First-principles data

DFT (r2SCAN) predicts that CaAsP (space group C2) has an isochoric heat capacity (50 K) of 18.0 J/(mol K), an isochoric heat capacity (100 K) of 42.9 J/(mol K), an isochoric heat capacity (200 K) of 62.7 J/(mol K), an isochoric heat capacity (298 K) of 68.7 J/(mol K), an isochoric heat capacity (600 K) of 73.2 J/(mol K) and an isochoric heat capacity (1000 K) of 74.1 J/(mol K).

DFT (r2SCAN) gives La3CuGeS7 (space group P63) an isochoric heat capacity (50 K) of 78 J/(mol K), an isochoric heat capacity (100 K) of 169 J/(mol K), an isochoric heat capacity (200 K) of 250 J/(mol K), an isochoric heat capacity (298 K) of 274 J/(mol K), an isochoric heat capacity (600 K) of 293 J/(mol K) and an isochoric heat capacity (1000 K) of 296 J/(mol K).

r2SCAN+rVV10 gives MnGeSe4 (space group P2/m) an isochoric heat capacity (50 K) of 45.0 J/(mol K), an isochoric heat capacity (100 K) of 99.0 J/(mol K), an isochoric heat capacity (200 K) of 133.2 J/(mol K), an isochoric heat capacity (298 K) of 141.6 J/(mol K), an isochoric heat capacity (600 K) of 147.6 J/(mol K) and an isochoric heat capacity (1000 K) of 148.8 J/(mol K).

DFT (r2SCAN) gives Zr5CuSn3 (space group P6_3/mcm, No. 193) an isochoric heat capacity (50 K) of 76.5 J/(mol K), an isochoric heat capacity (100 K) of 159.3 J/(mol K), an isochoric heat capacity (200 K) of 204.3 J/(mol K), an isochoric heat capacity (298 K) of 215.1 J/(mol K), an isochoric heat capacity (600 K) of 222.3 J/(mol K) and an isochoric heat capacity (1000 K) of 223.2 J/(mol K).

DFT (r2SCAN) gives Na4OsH6 (space group R-3c) an isochoric heat capacity (50 K) of 42 J/(mol K), an isochoric heat capacity (100 K) of 86 J/(mol K), an isochoric heat capacity (200 K) of 130 J/(mol K), an isochoric heat capacity (298 K) of 162 J/(mol K), an isochoric heat capacity (600 K) of 218 J/(mol K) and an isochoric heat capacity (1000 K) of 248 J/(mol K).

DFT (r2SCAN) predicts that Rb2TiF6 (rubidium hexafluorotitanate(IV)) (space group P6_3mc, No. 186) has an isochoric heat capacity (50 K) of 72.0 J/(mol K), an isochoric heat capacity (100 K) of 120.6 J/(mol K), an isochoric heat capacity (200 K) of 170.1 J/(mol K), an isochoric heat capacity (298 K) of 193.5 J/(mol K), an isochoric heat capacity (600 K) of 215.1 J/(mol K) and an isochoric heat capacity (1000 K) of 221.4 J/(mol K).

r2SCAN+rVV10 gives ordered InAs0.5P0.5 (space group P-4m2, No. 115) an isochoric heat capacity (50 K) of 16.4 J/(mol K), an isochoric heat capacity (100 K) of 30.2 J/(mol K), an isochoric heat capacity (200 K) of 42.6 J/(mol K), an isochoric heat capacity (298 K) of 46.2 J/(mol K), an isochoric heat capacity (600 K) of 49.0 J/(mol K) and an isochoric heat capacity (1000 K) of 49.6 J/(mol K).

DFT (r2SCAN) predicts that BaLa2(Te3O8)(TeO3)2 (space group C2/c) has an isochoric heat capacity (50 K) of 119 J/(mol K), an isochoric heat capacity (100 K) of 242 J/(mol K), an isochoric heat capacity (200 K) of 374 J/(mol K), an isochoric heat capacity (298 K) of 440 J/(mol K), an isochoric heat capacity (600 K) of 515 J/(mol K) and an isochoric heat capacity (1000 K) of 535 J/(mol K).

DFT (r2SCAN) gives Zr6N (space group P-31m, No. 162) an isochoric heat capacity (50 K) of 45.5 J/(mol K), an isochoric heat capacity (100 K) of 104.3 J/(mol K), an isochoric heat capacity (200 K) of 145.6 J/(mol K), an isochoric heat capacity (298 K) of 159.6 J/(mol K), an isochoric heat capacity (600 K) of 170.1 J/(mol K) and an isochoric heat capacity (1000 K) of 172.9 J/(mol K).

r2SCAN+rVV10 predicts that CH2N4 (space group P1, No. 1) has an isochoric heat capacity (50 K) of 21.7 J/(mol K), an isochoric heat capacity (100 K) of 38.5 J/(mol K), an isochoric heat capacity (200 K) of 51.1 J/(mol K), an isochoric heat capacity (298 K) of 66.5 J/(mol K), an isochoric heat capacity (600 K) of 112.7 J/(mol K) and an isochoric heat capacity (1000 K) of 141.4 J/(mol K). In the lab, CH2N4 (P1) shows a heat capacity of 76.51 J/(mol K) (298.15 K, vacuum adiabatic calorimetry).

DFT (r2SCAN) gives Zn2(SeO3)F2 (space group Pnma) an isochoric heat capacity (50 K) of 28.0 J/(mol K), an isochoric heat capacity (100 K) of 77.6 J/(mol K), an isochoric heat capacity (200 K) of 135.2 J/(mol K), an isochoric heat capacity (298 K) of 160.8 J/(mol K), an isochoric heat capacity (600 K) of 187.2 J/(mol K) and an isochoric heat capacity (1000 K) of 195.2 J/(mol K).

DFT (r2SCAN) gives SrCrTeO6 (space group P-31c, No. 163) an isochoric heat capacity (50 K) of 27.9 J/(mol K), an isochoric heat capacity (100 K) of 66.6 J/(mol K), an isochoric heat capacity (200 K) of 127.8 J/(mol K), an isochoric heat capacity (298 K) of 164.7 J/(mol K), an isochoric heat capacity (600 K) of 205.2 J/(mol K) and an isochoric heat capacity (1000 K) of 216.9 J/(mol K).